Computed values

Zn4SSe3 (Pmm2) by r2SCAN meta-GGA => volume 22 Å³ per atom
ZnTe2O5 (Pbcn, no. 60) by r2SCAN meta-GGA => volume 15 Å³ per atom
Ag2SbGaO4 (P-3m1, no. 164) by MS-B86bl => volume 14 Å³ per atom
Sr4Li3AgTe4F4 (I-42m, no. 121) by r2SCAN meta-GGA => volume 22 Å³ per atom
radium lanthanum cobalt sulfide (RaLa2CoS5) (I4/mcm, no. 140) by r2SCAN meta-GGA => volume 25 Å³ per atom
copper indium scandium oxide (Cu2InScO4) (P2/m, no. 10) by DFT-LDA => volume 13 Å³ per atom
molybdenum technetium silicide (MoTc4Si3) (I4/mcm, no. 140) by r2SCAN meta-GGA => volume 13 Å³ per atom
Rb3S2F (P4/mmm, no. 123) by r2SCAN+rVV10 => volume 29 Å³ per atom
intermetallic La2ScZrPt2 (Ibam, no. 72) by r2SCAN meta-GGA => volume 25 Å³ per atom
Tl3AsO4 (P63, no. 173) by SevenNet-0 (machine-learned potential) => volume 24 Å³ per atom
potassium vanadium chloride (KVCl6) (C2/c, no. 15) by r2SCAN+rVV10 => volume 24 Å³ per atom
Cd2SSe (Pmmn, no. 59) by r2SCAN meta-GGA => volume 22 Å³ per atom
intermetallic NiAu4Cu3 (Pmmm, no. 47) by HSE06 hybrid DFT => volume 15 Å³ per atom
intermetallic TaMnCoAl (F-43m, no. 216), +2.4% biaxial strain in the (110) plane by HSE06 hybrid DFT => volume 13 Å³ per atom
intermetallic Hf2IrAg (P4/mmm, no. 123) by DFT (PBEsol) => volume 18 Å³ per atom
Cd4HgS4Se (R3m) by r2SCAN0+SOC => volume 26 Å³ per atom
Chevrel-phase Mo3S4 by DFT (PBEsol) => volume 19 Å³ per atom; vs experiment: volume = 18.99 Å³/atom (diffraction)
NaTlZnS2 (C2/m) by DFT (PBEsol) => volume 23 Å³ per atom
VNi2Si3 (P-4m2) by r2SCAN meta-GGA => volume 13 Å³ per atom
HgMg3TeSe3 (R3m) by r2SCAN meta-GGA => volume 29 Å³ per atom
bismuth aluminum selenide (BiAlSe3) (P21/c, no. 14) by HSE06+D3 => volume 26 Å³ per atom
calcium bismuth arsenide (Ca5Bi2As2) (Cmce, no. 64) by r2SCAN+rVV10 => volume 29 Å³ per atom
intermetallic Hf2ZrIn (P4/mmm, no. 123) by r2SCAN meta-GGA => volume 22 Å³ per atom
Ti4AlGaO2 (P-6m2), 1 + 1 superlattice by HSE06 hybrid DFT => volume 13 Å³ per atom
LiScAlBiO6 (R3, no. 146), +3% uniaxial strain along [1-100] by r2SCAN meta-GGA => volume 11 Å³ per atom
InAl3As2Sb2 (Cm) by HSE06 hybrid DFT => volume 27 Å³ per atom
sodium dysprosium chloride (NaDyCl4) (P-1, no. 2) by r2SCAN+rVV10 => volume 24 Å³ per atom
La3PSeS (C2) by HSEsol => volume 26 Å³ per atom
Ni2GeO4 (Fd-3m, no. 227), at 5 GPa by r2SCAN meta-GGA => volume 10 Å³ per atom
intermetallic Nb2Ni9Pd (P4/mmm, no. 123) by r2SCAN meta-GGA => volume 12 Å³ per atom
ruthenium zinc germanide (Ru2ZnGe) (P4/mmm, no. 123) by r2SCAN meta-GGA => volume 13 Å³ per atom
double perovskite Ba2YBiO6 (Fm-3m) by r2SCAN meta-GGA => volume 16 Å³ per atom; vs experiment: volume = 15.73 Å³/atom (diffraction)